{"formula": "sphalerite (ZnS)", "xc": "PET-OMAD-S (machine-learned potential)", "mean coefficient of linear thermal expansion at T = 300 K [ppm/K]": 6.242, "average Grüneisen parameter at 300 K": 0.731, "heat capacity at 300 K under constant pressure [J/(mol K)]": 45.22, "absolute entropy at 298.15 K [J/(mol K)]": 58.96, "lab value": "linear thermal expansion coefficient 7 10⁻⁶/K (zincblende), Grüneisen parameter -0.14 (zincblende, low-temperature limit, from thermal expansion), heat capacity 45.8 J/(mol K) (sphalerite, 293 K), standard entropy 57.7 J/(mol K) (298 K, more stable of two crystalline forms)"}
{"formula": "L12 AuCu3", "sg": "Pm-3m", "xc": "PET-OMAD-S (machine-learned potential)", "mean coefficient of linear thermal expansion at T = 300 K [ppm/K]": 17.33, "average Grüneisen parameter at 300 K": 2.534, "heat capacity at 300 K under constant pressure [J/(mol K)]": 99.20, "absolute entropy at 298.15 K [J/(mol K)]": 145.40, "lab value": "linear thermal expansion coefficient 15.9 10⁻⁶/K (Cu3Au I, ordered, 293 K), heat capacity 24.5 J/(mol K) for Cu0.75Au0.25 (298.15 K, isothermal calorimetry), standard entropy 37.15 J/(mol K) for Cu0.75Au0.25 (S(298.15 K) - S(0) from isothermal calorimetry)"}
{"formula": "NaCl-type KBr", "xc": "DFT (PBEsol)", "mean coefficient of linear thermal expansion at T = 300 K [ppm/K]": 39.66, "average Grüneisen parameter at 300 K": 1.596, "heat capacity at 300 K under constant pressure [J/(mol K)]": 51.84, "absolute entropy at 298.15 K [J/(mol K)]": 96.28, "lab value": "linear thermal expansion coefficient 38.7 10⁻⁶/K (293 K), Grüneisen parameter 1.43 (adiabatic decompression), heat capacity 52.31 J/(mol K) (B1, 298.15 K), standard entropy 23.05 cal/(mol K) (298.16 K)"}
{"formula": "rock-salt TiC", "sg": "Fm-3m", "xc": "DFT (PBE)", "mean coefficient of linear thermal expansion at T = 300 K [ppm/K]": 6.008, "average Grüneisen parameter at 300 K": 1.593, "heat capacity at 300 K under constant pressure [J/(mol K)]": 35.02, "absolute entropy at 298.15 K [J/(mol K)]": 25.40, "lab value": "linear thermal expansion coefficient 7.4 10⁻⁶/K (fcc), heat capacity 7.987 cal/(mol K) (B1), standard entropy 24.2 J/(mol K) (298.15 K)"}
{"formula": "B1 CsF", "case": "under an applied pressure of 1 GPa", "xc": "DFT (PBE)", "mean coefficient of linear thermal expansion at T = 300 K [ppm/K]": 32.30, "average Grüneisen parameter at 300 K": 1.699, "heat capacity at 300 K under constant pressure [J/(mol K)]": 51.08, "absolute entropy at 298.15 K [J/(mol K)]": 93.36, "lab value": "CsF (Fm-3m) at ambient pressure: linear thermal expansion coefficient 32 10⁻⁶/K (298 K), Grüneisen parameter 1.49 (expansion), heat capacity 51.1 J/(mol K) (298.15 K, evaluated compilation), standard entropy 92.8 J/(mol K) (298.15 K, evaluated compilation)"}
{"formula": "B3 AlSb", "xc": "DFT (PBE)", "mean coefficient of linear thermal expansion at T = 300 K [ppm/K]": 4.952, "average Grüneisen parameter at 300 K": 0.586, "heat capacity at 300 K under constant pressure [J/(mol K)]": 45.88, "absolute entropy at 298.15 K [J/(mol K)]": 66.80, "lab value": "linear thermal expansion coefficient 4.88 10⁻⁶/K (300 K), Grüneisen parameter 0.6 (high-temperature value, thermal expansion), heat capacity 10.92 cal/(mol K) (273.15 K), standard entropy 15.53 cal/(mol K) (298 K)"}
{"formula": "Na3As-type Na3Sb", "xc": "PET-OMAD-S (machine-learned potential)", "mean coefficient of linear thermal expansion at T = 300 K [ppm/K]": 27.54, "basal-plane linear expansion coefficient α_⊥ at 300 K [ppm/K]": 35.38, "linear thermal expansion coefficient parallel to the c axis at 300 K [ppm/K]": 11.86, "average Grüneisen parameter at 300 K": 1.160, "heat capacity at 300 K under constant pressure [J/(mol K)]": 99.48, "absolute entropy at 298.15 K [J/(mol K)]": 169.88, "lab value": "standard entropy 176.2 J/(mol K) (298 K)"}
{"formula": "Mo", "sg": "Im-3m", "xc": "PET-OMAD-S (machine-learned potential)", "mean coefficient of linear thermal expansion at T = 300 K [ppm/K]": 5.478, "average Grüneisen parameter at 300 K": 1.688, "heat capacity at 300 K under constant pressure [J/(mol K)]": 23.44, "absolute entropy at 298.15 K [J/(mol K)]": 29.00, "lab value": "linear thermal expansion coefficient 5.2 10⁻⁶/K (293 to 473 K), Grüneisen parameter 1.52, heat capacity 24.1 J/(mol K) (298.15 K, evaluated compilation), standard entropy 28.7 J/(mol K) (298.15 K, evaluated compilation)"}